First-principles data

compound, space group, case, theory, result, experiment
K2Ga2As2O, C2/m, -, r²SCAN, r2SCAN gap without SOC 1.34 eV, -
Cr3Si-type Nb3Pt, -, -, r²SCAN, closest Nb–Nb contact distance 2.59 Å; nearest-neighbour Nb–Pt distance 2.89 Å, -
Ag5O2(PO4)2, P-1, -, r²SCAN, C45 4.3 GPa; C46 0.1 GPa; C56 -6.5 GPa, -
Al0.375Ga0.625As/AlAs0.5625P0.4375 on GaAs(001), -, -, HSE06+SOC, CBO (second layer − the first layer) -0.415 eV; VBO (first layer − the second layer) 0.516 eV; calculated energy gap of the first layer 1.812 eV; calculated energy gap of the second layer 1.914 eV, -
Fe(BF4)3, P63/m, -, r2SCAN+U+rVV10, ΔEf -2.9 eV per atom, -
BaCuSeF, P4/nmm, -, r²SCAN, length of lattice vector a 4.221 Å; unit-cell parameter c 9.170 Å, "a = 4.239, c = 9.122 Å"
Sr2ZnAsP, Cmc21, -, r2SCAN+rVV10, cv at 298 K 0.342 kJ/(kg K), -
MgScS2, R-3m, -, r²SCAN, "density of electronic states g(E) within roughly 0.2 eV on either side of the Fermi level 0.425 states/eV per atom; ⟨vF⟩ 4.618 10⁵ m/s; free-carrier plasma energy averaged over all directions 4.021 eV; ħω_p,ab 4.544 eV; unscreened plasma frequency along c 2.684 eV; orientation-averaged ρλ product 15.82 10⁻¹⁶ Ω m²", -
AgAu4I3Br2, C2221, -, HSEsol, ΔEf -0.1 eV per atom, -
CrFeIr6, P4/mmm, -, r²SCAN, local magnetic moment on Cr -2.26 μB; local magnetic moment on Fe 3.22 μB, -
cesium manganese tin bromide Cs2MnSnBr6, Fm-3m, -, r2SCAN+U+rVV10 shifted to the HSE06 gap, direct absorption edge (α = 10 μm⁻¹) 3.38 eV; direct contribution to the absorption coefficient at 589 nm 0.00 per μm; photovoltaic efficiency limit of a 0.5 μm film from direct optical transitions 4.5 %, -
HgGa2Se2, R-3m, "(0001) surface, ending in half a plane of Hg over Se", r2SCAN+rVV10, E_surf 0.3 J m-2, -